Calculated properties

compound & space group & observed & method & result \\
\hline
tetragonal Li1 O4 Os1 Rb1 & No. 82 & - & DFT-r2SCAN & splitting of the top two valence bands 2.23 eV \\
trigonal Mo1 N4 Ta2 W1 & No. 156 & - & DFT-PBEsol & frequency of the lowest Γ-point optical mode (negative values denote imaginary frequencies) 97.31 cm⁻¹ \\
hexagonal Ga2 Hf1 & No. 191 & Ga2 Hf1 (I41/amd): volume = 17.36 Å³/atom (diffraction) & DFT-r2SCAN & V/N 17.1 Å³ per atom \\
hexagonal Ce3 Cu1 S7 Sn1 & No. 173 & - & DFT-r2SCAN & band-gap shift per unit pressure -5.4 meV/GPa; calculated dE_g/d ln V 0.27 eV; calculated slope of the minimum direct gap vs. ln(V/V$_{0}$) 0.17 eV; normalized volume derivative of the magnetic moment, (V/M)(dM/dV) 0.11; hydrostatic bulk modulus 51.0 GPa \\